Reported measurements

## CaMgAsO4F (C2/c, Z = 4, diffraction)
Lab-measured results
volume of the unit cell: 387.6 Å³

## Cu2C2N4H3SCl (C2/c, 104 atoms per cell, 296 K, diffraction)
Lab-measured results
volume of the unit cell: 1387 Å³